{"compound": "Fr2U3S8", "space_group": "C2/m", "method": "r²SCAN+rVV10 shifted to the HSE06 gap", "calculated absorption onset relative to the band gap [eV]": 0.00, "direct absorption onset at α = 10 μm⁻¹ [eV]": 0.65, "direct-transition absorption coefficient α(589 nm) [per μm]": 1.6, "ideal solar cell efficiency for a 0.5 μm thick absorber with direct absorption only [%]": 15.4}
{"compound": "BeCdS2", "space_group": "Pmc21, orthorhombic", "system": "T/K = 300", "method": "DFT (r2SCAN)", "median mean free path of heat carriers [nm]": 170, "median group velocity vg of the heat carriers [km/s]": 2.6, "median phonon lifetime (heat-carrying modes) [ps]": 72}
{"compound": "SnCd4SiO8", "space_group": "I-4, tetragonal", "method": "DFT-PBEsol", "heat of formation [eV atom⁻¹]": -1.5}
{"compound": "GaYNa2Cl6", "space_group": "R3, rhombohedral", "method": "r²SCAN+rVV10", "calculated minimum vertical gap between the valence and conduction bands [eV]": 4.28}
{"compound": "monoclinic WO3", "space_group": "P21/c, monoclinic", "method": "DFT (r2SCAN)", "average volume per atom [Å^3/atom]": 13, "experiment": "volume = 13.22 Å³/atom (diffraction)"}
{"compound": "BiGa2Y6", "space_group": "Immm, orthorhombic", "method": "DFT (r2SCAN)", "heat of formation [eV atom⁻¹]": -0.6}
{"compound": "ZnK4P2S8", "space_group": "P-1, triclinic", "method": "r²SCAN+rVV10", "m*h (12° off [110]) [m0]": 3.2, "m*h (14° off [1−10]) [m0]": 4.9, "hole effective mass at 5° from the normal to the ab plane [m0]": 22}
{"compound": "Cs2Rb3TlBr6", "space_group": "C2/m", "method": "r²SCAN+rVV10 shifted to the HSE06 gap", "static refractive index n(0)": 1.70, "high-frequency dielectric constant": 2.88, "real refractive index (589 nm)": 1.73, "optical birefringence (λ → ∞)": 0.007, "birefringence at a wavelength of 589 nm": 0.008, "constringence": 28}
{"compound": "Zn4Rh5W", "space_group": "P4/mmm, tetragonal", "method": "DFT (r2SCAN)", "optical absorption per unit volume of a small spherical particle in water between 400 and 700 nm [μm²/μm³]": 16, "optical absorption per unit volume of a small spherical particle in water between 700 and 1350 nm [μm²/μm³]": 5.5}
{"compound": "MoScO4", "space_group": "Pbcn, orthorhombic", "method": "DFT (r2SCAN)", "density ρ [g/cm³]": 4.94, "decomposition energy (negative if stable) [meV/atom]": 49, "cohesive energy Ec [eV atom⁻¹]": 6.30}
{"compound": "palmierite-type Mo2PbK2O8", "method": "DFT (r2SCAN)", "remark": "doubtful", "electron effective mass [m0]": 1.54}
{"compound": "Ba3Se4I2", "space_group": "C2/c, monoclinic", "system": "T/K = 300", "method": "r²SCAN+rVV10", "median mean free path of heat carriers [nm]": 19, "median group velocity vg of the heat carriers [km/s]": 1.4, "median phonon lifetime (heat-carrying modes) [ps]": 11}
{"compound": "Pt2Co3", "space_group": "P-3m1, trigonal", "system": "+0.75% biaxial strain parallel to (0001)", "method": "DFT-PBEsol", "average volume per atom [Å^3/atom]": 13}
{"compound": "Rb2Mg(H2P2O7)2·2H2O", "space_group": "P-1, triclinic", "system": "p-type carriers", "method": "r²SCAN + spin-orbit coupling", "remark": "The holes are so heavy that they may hop rather than move in bands, which the calculation assumes", "thermopower at 900 K for a doping level of 1e+18 cm⁻³ [μV K⁻¹]": 842, "thermopower at 900 K for a doping level of 1e+19 cm⁻³ [μV K⁻¹]": 644, "thermopower at 900 K for a doping level of 1e+20 cm⁻³ [μV K⁻¹]": 446, "thermopower at 900 K for a doping level of 1e+21 cm⁻³ [μV K⁻¹]": 246}
{"compound": "MgCaGe", "space_group": "Pnma, orthorhombic", "method": "DFT (r2SCAN)", "elastic tensor component C11 [GPa]": 113, "elastic tensor component C12 [GPa]": 18.2, "elastic tensor component C13 [GPa]": 20.6, "elastic tensor component C22 [GPa]": 117, "elastic tensor component C23 [GPa]": 33.6, "elastic tensor component C33 [GPa]": 89.8}
{"compound": "Ag3LiF4", "space_group": "Pmn21, orthorhombic", "method": "DFT (r2SCAN)", "E_above_hull [meV/atom]": 73, "cohesive energy Ec [eV atom⁻¹]": 3.30, "density ρ [g/cm³]": 5.65}